DFT results

* CdI2-type stannic selenide, +1.5% [11-20] uniaxial strain: HSE06+D3(BJ) calculated smallest direct gap 1.760 eV, energy relative to the unstrained cell 1.793 meV/atom, uniaxial stress, positive in tension 1.509 GPa [experiment: unstrained SnSe2 (CdI2 type, P-3m1): smallest direct gap 1.97 eV (single crystal, 77 K, allowed direct transitions, optical absorption edge)]
* hexagonal Li10N3Br (P-6m2), ε_biax = +2% in the (0001) plane, all other strains zero: r²SCAN+D3(BJ) calculated smallest direct gap 2.217 eV
* YSc3O6 (R-3): HSE06 calculated smallest direct gap 5.955 eV
* rhombohedral germanium carbide (R3m), in the unit cell of SiC: HSE06 calculated smallest direct gap 4.725 eV
* cubic Ca3NF3 (Pm-3m): HSE12 calculated smallest direct gap 3.708 eV
* monoclinic CaSrO4 (C2), (001) in-plane biaxial strain of -3%: PBE0 calculated smallest direct gap 6.331 eV
* tetragonal lanthanum orthotantalate (I4_1/a), at a pressure of 1.5 GPa: r²SCANh+SOC calculated smallest direct gap 6.240 eV
* monoclinic Au2Rb5CsBr4 (C2/m), (001) in-plane biaxial strain of -1.5%: DSH+SOC calculated smallest direct gap 4.769 eV
* β-krypton(II) fluoride, at a pressure of 8 GPa: LDA calculated smallest direct gap 2.958 eV
* orthorhombic Mg3P2O8 (Cmce): HSE06 calculated smallest direct gap 7.501 eV
* cubic GaIrTiSr (F-43m): r²SCAN0 calculated smallest direct gap 2.418 eV
* orthorhombic Na2H11PO8 (Pmn2_1), -1.5% [100] uniaxial strain: HSE06+D3(BJ) calculated smallest direct gap 7.300 eV
* tetragonal Mg2BaAs2 (I4/mmm), in the unit cell of BaMg2P2: B1WC calculated smallest direct gap 1.707 eV
* monoclinic Sb2TlO4F (C2/m): mTASK calculated smallest direct gap 1.787 eV
* orthorhombic Sr3AsSb (Pmmn): HSE06 calculated smallest direct gap 1.453 eV
* cubic ZrRb2Br6 (Fm-3m): HSE06 calculated smallest direct gap 3.964 eV
* tetragonal In2Ca3O6 (I4/mmm): HSE06 calculated smallest direct gap 3.458 eV, median energy of the optical transitions 9.475 eV
* CH7P7O4 (Pc): LDA calculated smallest direct gap 1.500 eV
* LiCdInSe3 (Cm): HSE06 calculated smallest direct gap 2.033 eV
* cubic InAgC4N4 (P-43m): HSE06 calculated smallest direct gap 5.806 eV
* orthorhombic Ga4BaO7 (Pmn2_1), ε_biax = +1% in the (001) plane, all other strains zero: HSE06 calculated smallest direct gap 4.632 eV
* monoclinic YAcRb2Se4 (P2/m): HSE06 calculated smallest direct gap 3.006 eV
* orthorhombic diindium trioxide (Pbcn), (001) in-plane biaxial strain of +1.5%: MS-PBEl calculated smallest direct gap 1.185 eV [experiment: unstrained In2O3 (bixbyite, Ia-3): band gap 2.9 eV (direct)]
* InB4NAs4 (R3m), +2.4% biaxial strain in the (10-10) plane: PBE0 calculated smallest direct gap 1.292 eV, energy relative to the unstrained cell 16.59 meV/atom, mean in-plane stress, positive in tension 7.548 GPa
* hexagonal Bi2Si3O9 (P6_3/m), at a pressure of 2 GPa: evGW0@PBEsol calculated smallest direct gap 5.587 eV
* monoclinic B6As5Sb (Cm), (001) in-plane biaxial strain of -1%: SCAN+rVV10 calculated smallest direct gap 1.348 eV
* tetragonal titanium orthosilicate (I-4): HSE06 calculated smallest direct gap 6.185 eV
* cubic caesium auride oxide (Pm-3m): B1WC (remark: doubtful) calculated smallest direct gap 0.945 eV
* rhombohedral SnAg2TeO6 (R3): RS-DDH+SOC calculated smallest direct gap 2.442 eV
* orthorhombic Cu2SiS2Te (Imm2), at a pressure of 12 GPa: HSE06 calculated smallest direct gap 1.886 eV
* chalcopyrite lithium selenoindate: CAM-B3LYP+SOC calculated smallest direct gap 4.936 eV [experiment: LiInSe2 (Pna21): band gap 2.8 eV (295 K, optical absorption)]
* AlAsO4 (Cmmm), (100) surface, 6.0 Å film: HSE12 calculated smallest direct gap 1.369 eV